Pt5RuNi6 [Immm, No. 71] by DFT-r2SCAN => magnetic polarization J 0.66 T, spin polarisation at the Fermi level -61 %
SrCa3Cu [Pm-3m] by DFT-r2SCAN => magnetic polarization J 0.00 T, spin polarisation at the Fermi level -7 %
MoTa3Rb2O12 [R-3m, No. 166] by DFT-r2SCAN => magnetic polarization J 0.041 T, spin polarisation at the Fermi level -98 %
UFeBa2O6 [Fm-3m, No. 225] by r2SCAN+U => magnetic polarization J 0.48 T
Np2CaCs3O9 [P3m1, No. 156] by r2SCAN+U => magnetic polarization J 0.045 T
Fe5MoTi6 [Immm, No. 71] by DFT-r2SCAN => magnetic polarization J 0.16 T, spin polarisation at the Fermi level -26 %
Fe4O3F5 [Imm2, No. 44] by r2SCAN+U => magnetic polarization J 0.086 T
SnFe3 [Pmmn, No. 59] by DFT-r2SCAN => magnetic polarization J 1.66 T, spin polarisation at the Fermi level -32 %; vs expt.: SnFe3 (P63/mmc): saturation magnetisation = 1.48 T (300 K)
UCaK2S4 [P2/m, No. 10] by r2SCAN+rVV10 => magnetic polarization J 0.11 T
ZnCrSnF6 [Cc] by r2SCAN+U => magnetic polarization J 0.34 T
Sc2YS2 [R-3m, No. 166] by DFT-r2SCAN => magnetic polarization J 0.084 T, spin polarisation at the Fermi level -48 %
NaNpMoO6 [P-31c] by DFT-r2SCAN => magnetic polarization J 0.19 T, spin polarisation at the Fermi level 100 %
YbNaP2O7 [P21/c, No. 14] by DFT-r2SCAN => magnetic polarization J 0.077 T
Zn3Fe5 [Pmm2, No. 25] by DFT-r2SCAN => magnetic polarization J 1.56 T, spin polarisation at the Fermi level -33 %
SnAl5La12 [Immm, No. 71] by DFT-r2SCAN => magnetic polarization J 0.016 T, spin polarisation at the Fermi level 18 %
Ni8Te [I4/mmm, No. 139] by DFT-r2SCAN => magnetic polarization J 0.45 T, spin polarisation at the Fermi level -60 %
Pu4LiF10 [P-1, No. 2] by DFT-r2SCAN => magnetic polarization J 1.17 T, spin polarisation at the Fermi level 100 %
hexagonal Ni7Y2 by DFT-r2SCAN => magnetic polarization J 0.16 T, spin polarisation at the Fermi level -44 %; vs expt.: Ni7Y2 (R-3m): net moment = 0.0622 μB/atom
Fe4MoNb [F-43m, No. 216] by DFT-r2SCAN => magnetic polarization J 1.44 T, spin polarisation at the Fermi level 10 %
La4Mn3TiO12 [P-1] by r2SCAN+U => magnetic polarization J 0.60 T
VCrI6 [C2/c, No. 15] by r2SCAN+U+rVV10 => magnetic polarization J 0.21 T
Sc2C [R-3m] by DFT-r2SCAN => magnetic polarization J 0.037 T, spin polarisation at the Fermi level -37 %
PuCdLi2Cl8 [P2/m, No. 10] by r2SCAN+U => magnetic polarization J 0.16 T
SrSc2Mg9 [R-3m] by DFT-r2SCAN => magnetic polarization J 0.028 T, spin polarisation at the Fermi level 13 %
RuY6Sb2 [P-62m, No. 189] by r2SCAN+rVV10 => magnetic polarization J 0.048 T, spin polarisation at the Fermi level 43 %
YFeRuB2 [I-4m2] by DFT-r2SCAN => magnetic polarization J 0.37 T, spin polarisation at the Fermi level -27 %
BiCoY4 [P21/c, No. 14] by DFT-r2SCAN => magnetic polarization J 0.13 T, spin polarisation at the Fermi level 40 %
FeNi4Cu3 [I4/mmm] by DFT-r2SCAN => magnetic polarization J 0.67 T, spin polarisation at the Fermi level -42 %
HgCuRb2F6 [I4/mmm, No. 139] by DFT-r2SCAN => magnetic polarization J 0.071 T
MnZnCu2Te4 [I-42m, No. 121] by r2SCAN+rVV10 => magnetic polarization J 0.17 T, spin polarisation at the Fermi level 30 %
MnNi3Zn4 [Immm] by DFT-r2SCAN => magnetic polarization J 0.55 T, spin polarisation at the Fermi level -12 %
Ga2Ir2Sc [P4/mbm, No. 127] by DFT-r2SCAN => magnetic polarization J 0.041 T, spin polarisation at the Fermi level 16 %